Simulation summary

HSE predicts that eskolaite (chromium(III) oxide) has a V/N of 9.6 A^3/atom. Experimentally, it has a volume of 9.64 Å³/atom (diffraction). r²SCAN+D3 predicts that KLi2NbS4 (I-42m) has a V/N of 23.1 A^3/atom. GGA-PBEsol gives ZrO2 (P42/nmc) (+1% biaxial strain in the (001) plane) a V/N of 11.3 A^3/atom. Experimentally, unstrained ZrO2 (P42/nmc) has a volume of 11.16 Å³/atom (diffraction). r²SCAN predicts that NiMn2NbO6 (P1) has a V/N of 10.8 A^3/atom. r²SCAN predicts that V2MoB2 (P4/mbm) has a V/N of 10.3 A^3/atom. r²SCAN+rVV10 predicts that BaMn5Sb4 (I-4m2) has a V/N of 26.4 A^3/atom. r²SCAN gives cadmium pyroniobate (Fd-3m) a V/N of 12.7 A^3/atom. Measurements on it find a volume of 12.67 Å³/atom (diffraction). GGA-PBEsol predicts that Li2PtAu (I4/mmm) has a V/N of 13.8 A^3/atom.